DFT results

When Sr6IrZn (C2/m) is calculated with r²SCAN+rVV10, the bulk modulus is 16 GPa.

When β-magnesium molybdate (C2/m) is calculated with TASK, the calculated largest gap near E_F is 4.540 eV and the calculated energy separation between the highest filled and lowest empty states is 4.540 eV. In experiments on it, the optical gap is 4.97 eV (the energy at which the edge's Urbach tails converge, from 100 to 500 K, by optical absorption, on a single crystal).

When monoclinic Al₄P₆S₁₈ (C2) is calculated with r²SCAN+rVV10, the bulk modulus is 33 GPa.

When orthorhombic PbSnPt₁₀ (Pmma) (superlattice with a 2 + 2 repeat) is calculated with PET-OMat-S (machine-learned potential), the bulk modulus is 195 GPa.

We ran r²SCAN on triclinic MoHf₂O₅ (P1̄) and found that its bulk modulus is 149 GPa.

We ran HSE06 on Y3CoC4 (C2/m) (on the lattice of Ca3CoC4) and found that its calculated VBM–CBM gap is 0.00 eV.

When cubic GaIrOsHf (F4̄3m) is calculated with r²SCAN+rVV10, the cell volume per atom is 15.3 A^3/atom.

When tetragonal Co₂YLaSi₂ (P4mm) is calculated with r²SCAN, the N_5d(E_F) of La in states/(eV·La atom) is 0.45, the N_4f(E_F) of La in states/(eV·La atom) is 0.040, the N_4d(E_F) of Y in states/(eV·Y atom) is 0.41, the N_3d(E_F) of Co in states/(eV·Co atom) is 0.34 and the N_3p(E_F) of Si in states/(eV·Si atom) is 0.21.

We ran LDA on rhombohedral ordered Mg₀.₅Hg₀.₅O (R3̄m) and found that its min. optical phonon freq. at Γ (imag. as negative) is 136.8 1/cm.

When tetragonal La₅CS₄ (I4/m) is calculated with r²SCAN, the shear modulus of elasticity is 47.3 GPa, the Young's modulus is 119 GPa, the Poisson's ratio is 0.26, the crystallographic density D_x is 5.58 g/cc, the incompressibility K is 84.1 GPa and the A^U is 1.1.

When a cubic Co₂MnGa(100)/cubic PtP₂(100) stack is calculated with r²SCAN+rVV10, the shortest film–substrate distance is 2.11 Å and the potential step due to the interface dipole is -0.86 eV.

We ran r²SCAN with HSE06 band edges on the nitrogen vacancy (VN) in orthorhombic SnZn₂SiN₄ (Pmn2₁) (lattice site 2a (0 0.68 0.33), host decomposition products as atomic reservoirs) and found that its formation energy at the VBM for charge state +2 is 0.25 eV, its formation energy at the VBM for charge state +1 is 0.45 eV and its formation energy at the VBM for charge state 0 is 2.98 eV.

We ran r²SCAN on monoclinic Tb₄CO₃ (P2/c) and found that its bulk modulus is 154 GPa.

When orthorhombic Ca₂BN₂H (Pnma) is calculated with r²SCAN, the average phonon frequency of the Ca atoms is 203 1/cm, the average phonon frequency of the B atoms is 785 1/cm, the average phonon frequency of the N atoms is 512 1/cm and the average phonon frequency of the H atoms is 855 1/cm.

When hexagonal AlAu₂Sc (P6₃/mmc) is calculated with r²SCAN, the cell volume per atom is 18.3 A^3/atom.

When tetragonal Pa₂Sr₂O₅Se₂ (I4/mmm) is calculated with r²SCAN, the electron occupation of the 6d subshell per protactinium atom is 1.7, the DOS-weighted average of E − E_VBM over occupied Pa 6d states is -4.08 eV, the electron occupation of the 5f subshell per protactinium atom is 1.5, the DOS-weighted average of E − E_VBM over occupied Pa 5f states is -2.82 eV, the electron occupation of the 2p subshell per oxygen atom is 4.7 and the DOS-weighted average of E − E_VBM over occupied O 2p states is -3.37 eV.